- La3LuSe6 (Pnnm, Z = 4, single crystal, 193 K, single-crystal X-ray diffraction): unit cell volume (lab-measured) 1067 Å³
- RuTi (B2, Pm-3m, 2 atoms per cell): unit cell volume (lab-measured) 28.85 Å³
- Hg2Cu2F6S (Fd-3m, 88 atoms per cell, diffraction): unit cell volume (lab-measured) 1237 Å³
- CdTe (zinc blende, F-43m, 8 atoms per cell): unit cell volume (lab-measured) 272.9 Å³
- FeH16C4N2Cl4 (Pbca, Z = 4, 97 K, diffraction): unit cell volume (lab-measured) 1130 Å³
- Al2O3 (R-3c, hexagonal axes, Z = 6, diffraction): unit cell volume (lab-measured) 254.8 Å³
- Mg3Si2H4O9 (P31m, Z = 1, diffraction): unit cell volume (lab-measured) 179.1 Å³
- CeIr3 (rhombohedral PuNi3-type, R-3m, hexagonal axes, 36 atoms per cell, hexagonal setting, powder X-ray diffraction): unit cell volume (lab-measured) 636.3 Å³
- TiBr3 (α, R-3, hexagonal axes, Z = 6, X-ray diffraction): unit cell volume (lab-measured) 677.1 Å³
- CCl3 (Pnma, Z = 8, 293 K, diffraction): unit cell volume (lab-measured) 751.7 Å³
- KAuS (Cmcm, Z = 4, diffraction): unit cell volume (lab-measured) 322.7 Å³
- NaPr2OsO6 (P21/c, 20 atoms per cell, 294 K, diffraction): unit cell volume (lab-measured) 261.3 Å³
- EuHBr (matlockite type (PbFCl), P4/nmm, 6 atoms per cell, single crystal, single-crystal X-ray diffraction): unit cell volume (lab-measured) 127.1 Å³
- Te (P3221, 3 atoms per cell, 293 K, selected value from a critical compilation): unit cell volume (lab-measured) 101.9 Å³
- BiPO4 (ximengite, P3121, Z = 3): unit cell volume (lab-measured) 273.7 Å³
- Hf (hcp, P63/mmc, 2 atoms per cell, 298 K, average for 100% Hf samples): unit cell volume (lab-measured) 44.63 Å³